First-principles data

Crystal; Symmetry; Theory; Remark; K/G; Speed of sound (longitudinal) [km/s]; Shear wave velocity [km/s]; Average sound velocity [km/s]; Debye temperature [K]; Amorphous limit of the lattice thermal conductivity [W m-1 K-1]; measured
gamma-Ge3N4; -; r²SCAN; -; 1.36; 8.64; 5.26; 5.81; 806; 2.3; -
TiVMo2O6; R3; r²SCAN+U; -; 2.57; 7.20; 3.64; 4.08; 542; 1.6; -
C6H16O4SSn; P-1; r²SCAN+rVV10; -; 2.22; 3.17; 1.68; 1.88; 266; 0.82; -
Sc2Mg3Ag2Au; P-4m2; r²SCAN; metallic, and in good metals electrons carry most of the heat; 2.16; 4.36; 2.33; 2.61; 289; 0.70; -
CuF2·2H2O; C2/m; r²SCAN+rVV10; -; 2.57; 4.84; 2.45; 2.75; 408; 1.3; -
CaPtAs (calcium platinum arsenide); I41md; r²SCAN; metallic, and in good metals electrons carry most of the heat; 2.78; 4.17; 2.06; 2.31; 247; 0.60; Debye temperature 260 K (tetragonal noncentrosymmetric CaPtAs type, single crystal, calorimetric, low-temperature specific heat)
SrCa2RhO6 (strontium calcium rhodium oxide); P21/c; r²SCAN; -; 2.05; 6.24; 3.40; 3.79; 473; 1.3; -
LaZnAl3; I4mm; r²SCAN; metallic, and in good metals electrons carry most of the heat; 1.48; 5.61; 3.34; 3.70; 404; 0.92; -
Ba2Ni4CuSi4; C2/m; r²SCAN; metallic, and in good metals electrons carry most of the heat; 2.15; 4.62; 2.48; 2.77; 312; 0.76; -